Computed values

We ran r²SCAN on NiPt3B2 (nickel platinum boride) [C2/m] and found that its states at the Fermi level per eV per atom of its element (Ni 3d) is 0.35, its states at the Fermi level per eV per atom of its element (Pt 5d) is 0.23 and its states at the Fermi level per eV per atom of its element (B 2p) is 0.15.

We ran r²SCAN on YIrAs (yttrium iridium arsenide) [P-62m] and found that its shear modulus is 64.5 GPa, its Young's modulus is 170 GPa, its Poisson ratio is 0.32, its density is 10.8 g/cm³, its hydrostatic bulk modulus is 154 GPa and its universal anisotropy index is 0.05.

We ran r²SCAN on NbCuAuZn [P4mm] and found that its permittivity at 633 nm (ε1) is -3.5 and its permittivity at 633 nm (ε2) is 13.

We ran PBE0 on hafnium on the zirconium site (HfZr) in ZrRb2Cl2I4 [C2/m] (substitution level 1/4) and found that its computed widest gap near the Fermi level is 3.672 eV and its computed gap between filled and empty levels is 3.672 eV.

When the V-Co-Ga compound V2CoGa [Ama2] is calculated with r²SCAN, the computed band gap is 0.0 eV.

When a neutral Cr vacancy in Cr3Se8 [R-3] (33-atom cell) is calculated with PBEsol+DMFT, the largest lasting moment of a d shell in the paramagnet is 3.205 μB and the largest instantaneous moment of a d shell is 3.431 μB.

When Sc2YAl2N5 [R3m] (-1.5% biaxial strain in the (0001) plane) is calculated with HISS, the computed band gap is 1.7 eV.

We ran r2SCAN and r2SCAN+rVV10 on Cd3ZnSe4 (cadmium zinc selenide) [P-43m] and found that its static permittivity is 10.

We ran r²SCAN on La4YSc3Se8 [R-3m] and found that its mean Bader charge (La) is 1.43 e, its mean Bader charge (Y) is 1.77 e, its mean Bader charge (Sc) is 1.63 e and its mean Bader charge (Se) is -1.55 e.

When zinc-blende ZnS [F-43m] (temperature: 300) is calculated with r2SCAN+rVV10, the lattice thermal conductivity in its best direction at 300 K by the Boltzmann equation in r2SCAN is 38.32 W/(m K), the mean lattice thermal conductivity with one isotope of each element at 300 K by the Boltzmann equation in r2SCAN is 44.08 W/(m K), the share of the heat-carrying phonons' scattering that is by four-phonon collisions at 300 K by the Boltzmann equation in r2SCAN is 21.0 %, the free path beyond which half of the heat is carried at 300 K by the Boltzmann equation in r2SCAN is 302.4 nm, the lattice thermal conductivity along a at 300 K by the Boltzmann equation in r2SCAN is 38.32 W/(m K) and the lattice thermal conductivity along b at 300 K by the Boltzmann equation in r2SCAN is 38.32 W/(m K). In experiments on it, the thermal conductivity is 27 W/(m K) (m-ZnS grade).

When AlTa4C3 MAX phase is calculated with vdW-DF-cx, the elastic constant C33 is 388 GPa, the elastic constant C44 is 181 GPa and the elastic constant C66 is 152 GPa.

When ZnMnO2 (zinc manganese oxide) [I-42d] is calculated with r2SCAN+U and HSE06, the elastic constant (C11) is 159 GPa, the elastic constant (C12) is 126 GPa, the elastic constant (C13) is 123 GPa, the elastic constant (C33) is 148 GPa, the elastic constant (C44) is 51.3 GPa and the elastic constant (C66) is 48.9 GPa.

When hole transport in Ba3W2O9 (barium tungsten oxide) [R-3m] is calculated with HSE06 + spin-orbit coupling, the Seebeck coefficient at 900 K (doping 1e+18 per cm³) is 866 μV/K, the Seebeck coefficient at 900 K (doping 1e+19 per cm³) is 668 μV/K, the Seebeck coefficient at 900 K (doping 1e+20 per cm³) is 469 μV/K and the Seebeck coefficient at 900 K (doping 1e+21 per cm³) is 271 μV/K.

We ran HSE06 on TcNdAsO [P4/nmm] (remark: 4f levels left out) and found that its computed band gap is 0.0 eV.

When TiSn3S6Te2 [P3m1] (-4.5% uniaxial strain along [11-20]) is calculated with HSE06+D3(BJ), the volume is 22 Å³/atom.

We ran r2SCAN+rVV10 on Ti3NbS8 (titanium niobium sulfide) [R-3m] and found that its layer thickness between outermost nuclei is 2.89 Å, its layer strain when freed is 0.0 %, its layer spacing in the crystal is 5.95 Å and its shortest contact between layers is 3.61 Å.

When Bi2Te3-type indium(III) telluride (+2.4% axial strain in the [0001] direction) is calculated with r2SCAN+D3(BJ), the volume is 31 Å³/atom. Experimentally, unstrained In2Te3 (F-43m) has a volume of 35.18 Å³/atom (diffraction).

We ran r2SCAN with HSE06 band edges on the Cr3Ga/Ge (111) contact (remark: this method failed its lab check) and found that its electron barrier is 0.63 eV and its hole barrier is 0.02 eV.

We ran r²SCAN on CoNiGe4 (cobalt nickel germanide) [R-3m] (at a pressure of 2.5 GPa) and found that its lowest optical phonon at the zone centre (negative if imaginary) is 78.95 cm⁻¹.

When yttrium dititanate (Y2Ti2O7) [Cmc21] is calculated with r²SCAN (remark: signs depend on the cell's orientation), the Pockels coefficient (r33) is -9.36 pm/V, the Pockels coefficient (r51) is -6.87 pm/V, the Pockels coefficient (r13) is -6.38 pm/V, the Pockels coefficient (r42) is 5.06 pm/V and the Pockels coefficient (r23) is -1.28 pm/V.

We ran r²SCAN on AuAlSnSe4 (gold aluminum tin selenide) [C2] (I-4 ordered phase) and found that its computed band gap is 0.8 eV.

When gallium tantalate (GaTaO4) [C2/m] (600 K) is calculated with r²SCAN, the lattice thermal conductivity (a) is 3.6 W/(m K), the lattice thermal conductivity (b) is 5.7 W/(m K) and the lattice thermal conductivity (c) is 4.1 W/(m K).

We ran r2SCAN+rVV10 on orthorhombic gallium(III) selenide [Imm2] and found that its mean phonon frequency (Ga) is 176 cm-1 and its mean phonon frequency (Se) is 151 cm-1.

We ran r²SCAN on Zn2Si2As3P [C2] and found that its bulk over shear modulus is 1.58, its longitudinal sound speed is 5.81 km/s, its transverse sound speed is 3.41 km/s, its mean sound speed is 3.78 km/s, its Debye temperature is 409 K and its minimum lattice thermal conductivity is 0.93 W/(m K).

We ran r²SCAN on amorphous SiO2/largely crystalline HfO2 with an oxide layer of 75% Lu and 25% Be (remark: a learned potential made the glass) and found that its threshold shift is -0.246 V, its added thickness is 2.124 Å and its energy per cation from its crystalline oxide is 0.248 eV.

We ran PET-OMat-S (machine-learned potential) on the Mn-Co-Fe compound MnCoFe2 [P4/mmm] (1/1 superlattice) and found that its shear modulus (Hill average) is 84.91 GPa, its Young's modulus (Hill average) is 222.6 GPa, its Poisson's ratio (Hill average) is 0.310, its longitudinal speed of sound in a polycrystal is 6.106 km/s, its transverse speed of sound in a polycrystal is 3.200 km/s and its elastic Debye temperature is 475.0 K.

We ran HSE06 + spin-orbit coupling on hole transport in Gd2S3-type scandium oxide and found that its highest power factor over relaxation time (300 K) is 24 ×10¹⁰ W/(m K² s), its highest power factor over relaxation time (600 K) is 36 ×10¹⁰ W/(m K² s) and its highest power factor over relaxation time (900 K) is 42 ×10¹⁰ W/(m K² s).

When N on Ge's site in Ge3Si13 [P1] (site 1a at 0 0 0) is calculated with HSE06, the transition level above valence band (+1/0) is 0.15 eV, the transition level below conduction band (+1/0) is 0.95 eV, the transition level above valence band (0/-1) is 0.85 eV and the transition level below conduction band (0/-1) is 0.25 eV.

We ran r²SCAN on NdCo12B6 [R-3m] and found that its resistivity times mean free path along worst axis is 18.0 ×10⁻¹⁶ Ω m² and its spin polarisation of current is 55 %.

We ran r²SCAN on MgCu2SbS4 [I-42m] and found that its elastic constant (C11) is 81.7 GPa, its elastic constant (C12) is 58.4 GPa, its elastic constant (C13) is 57.7 GPa, its elastic constant (C33) is 82.8 GPa, its elastic constant (C44) is 3.1 GPa and its elastic constant (C66) is 21.8 GPa.

When HgCuSCl [Pbam] is calculated with r2SCAN+rVV10, the energy above hull is 6 meV/atom, the cohesive energy is 2.82 eV/atom, the density is 6.28 g/cm³ and the formation energy with spin-orbit coupling is -0.509 eV/atom. In the lab, HgCuSCl (orthorhombic) shows a density of 6.16 g/cm³ (295 K, from X-ray cell).

When a (10-10)-oriented slab of Gd-Pt-In compound GdPt2In (approx. thickness 8 Å, Y instead of the outermost Gd) is calculated with HSE06, the net moment is 0.9 μB/atom.